We ran BEEF-vdW on tetragonal I4 S1 Tl6 in P4/mnc and found that its cell volume per atom is 43.9 A^3/atom. In the lab, it shows a volume of 36.69 Å³/atom (293 K, diffraction).
When monoclinic Pa1 Se3 Sn1 in P2_1/m is calculated with r²SCAN+rVV10, the hole effective mass at 10 degrees from the crystallographic c direction is 3.7 m₀, the hole effective mass at 10° from the normal to the bc plane is 22 m₀ and the hole effective mass along [010] is 29 m₀.